Volume: calculated and measured

### Gd(NO3)3·6H2O (P-1)
| source | value | notes |
|---|---|---|
| r2SCAN+rVV10 | 9.43 Å³/atom | calculated |
| measured | 9.97 Å³/atom | 173 K, diffraction |

### CsLiMo3O10 (Pnma)
| source | value | notes |
|---|---|---|
| DFT (r2SCAN) | 15.45 Å³/atom | calculated |
| measured | 15.17 Å³/atom | 296 K, diffraction |

### KDyP2O7·2H2O (P21/c)
| source | value | notes |
|---|---|---|
| DFT (r2SCAN) | 12.22 Å³/atom | calculated |
| measured | 12.06 Å³/atom | 293 K, diffraction |

### tetragonal ZnP2
| source | value | notes |
|---|---|---|
| DFT (r2SCAN) | 19.66 Å³/atom | calculated |
| DFT-PBEsol | 19.34 Å³/atom | calculated |
| hybrid DFT (HSE06) | 19.98 Å³/atom | calculated |
| r2SCANh | 19.67 Å³/atom | calculated |
| PET-OMat-S (machine-learned potential) | 20.21 Å³/atom | calculated |
| measured | 19.99 Å³/atom | diffraction |
| measured | 19.82 Å³/atom | diffraction |

### ScPo (P63/mmc)
| source | value | notes |
|---|---|---|
| r2SCAN+D3(BJ) | 27.47 Å³/atom | calculated |
| N12 | 26.94 Å³/atom | calculated |
| DFT-PBEsol | 26.98 Å³/atom | calculated |
| hybrid DFT (HSE06) | 27.68 Å³/atom | calculated |
| DFT (r2SCAN) | 28.1 Å³/atom | calculated |
| measured | 26.50 Å³/atom | diffraction |

### FeGa (R-3m)
| source | value | notes |
|---|---|---|
| DFT (r2SCAN) | 13.28 Å³/atom | calculated |
| measured | 13.33 Å³/atom | diffraction |

### BaAl4Se7 (Pc)
| source | value | notes |
|---|---|---|
| DFT-PBEsol | 25.87 Å³/atom | calculated |
| PBE0 | 26.92 Å³/atom | calculated |
| DFT (r2SCAN) | 26.78 Å³/atom | calculated |
| hybrid DFT (HSE06) | 26.98 Å³/atom | calculated |
| DFT (LDA) | 24.91 Å³/atom | calculated |
| measured | 25.32 Å³/atom | 93 K, diffraction |

### NaZnZr2F11 (C2/m)
| source | value | notes |
|---|---|---|
| DFT-PBE | 14.79 Å³/atom | calculated |
| DFT (r2SCAN) | 14.19 Å³/atom | calculated |
| measured | 13.96 Å³/atom | 293 K, diffraction |

### face-centered cubic Li
| source | value | notes |
|---|---|---|
| MS2 | 19.95 Å³/atom | calculated |
| DFT-PBEsol | 20.16 Å³/atom | calculated |
| SevenNet-l3i5 (machine-learned potential) | 20.12 Å³/atom | calculated |
| SCAN | 20.75 Å³/atom | calculated |
| DFT (r2SCAN) | 20.99 Å³/atom | calculated |
| measured | 21.35 Å³/atom | diffraction |

### GdCrO4 (I41/amd)
| source | value | notes |
|---|---|---|
| DFT-PBEsol | 13.37 Å³/atom | calculated |
| DFT (r2SCAN) | 13.57 Å³/atom | calculated |
| MACE-MPA-0 (machine-learned potential) | 14.11 Å³/atom | calculated |
| DFT-PBE | 13.91 Å³/atom | calculated |
| r2SCAN+U | 13.6 Å³/atom | calculated |
| measured | 13.66 Å³/atom | diffraction |

### CoC2N4H2 (Pnnm)
| source | value | notes |
|---|---|---|
| DFT (r2SCAN) | 10.29 Å³/atom | calculated |
| r2SCAN+rVV10 | 9.98 Å³/atom | calculated |
| measured | 10.48 Å³/atom | 293 K, diffraction |

### Eu3InP3 (Pnma)
| source | value | notes |
|---|---|---|
| r2SCAN+rVV10 | 25.26 Å³/atom | calculated |
| measured | 26.16 Å³/atom | 140 K, diffraction |

### C16H16N2O4 (P-1)
| source | value | notes |
|---|---|---|
| r2SCAN+D3(BJ) | 8.984 Å³/atom | calculated |
| r2SCAN+rVV10 | 8.64 Å³/atom | calculated |
| rVV10 | 9.036 Å³/atom | calculated |
| measured | 9.40 Å³/atom | 173 K, diffraction |

### Ba3Cd2As4 (C2/m)
| source | value | notes |
|---|---|---|
| PET-OMat-S (machine-learned potential) | 30.71 Å³/atom | calculated |
| DFT-PBE | 30.57 Å³/atom | calculated |
| PET-MAD-S 1.6+D3(BJ) (machine-learned potential) | 29.27 Å³/atom | calculated |
| DFT (r2SCAN) | 30.01 Å³/atom | calculated |
| MACE-MPA-0 (machine-learned potential) | 30.5 Å³/atom | calculated |
| measured | 29.56 Å³/atom | 296 K, diffraction |

### α-Zn3P2
| source | value | notes |
|---|---|---|
| DFT-PBEsol | 17.89 Å³/atom | calculated |
| hybrid DFT (HSE06) | 18.67 Å³/atom | calculated |
| optB88-vdW | 18.93 Å³/atom | calculated |
| DFT-PBE | 18.84 Å³/atom | calculated |
| PET-MAD (a learned potential that was trained on r2SCAN), at its own relaxed structure and not DFT's | 18.22 Å³/atom | calculated |
| measured | 18.59 Å³/atom | diffraction |

### h-YMnO3 (P63cm)
| source | value | notes |
|---|---|---|
| MS2 | 12.3 Å³/atom | calculated |
| DFT (r2SCAN) | 12.35 Å³/atom | calculated |
| vdW-DF2 | 13.16 Å³/atom | calculated |
| hybrid DFT (HSE06) | 12.33 Å³/atom | calculated |
| rVV10 | 12.66 Å³/atom | calculated |
| measured | 12.37 Å³/atom | 180 K, diffraction |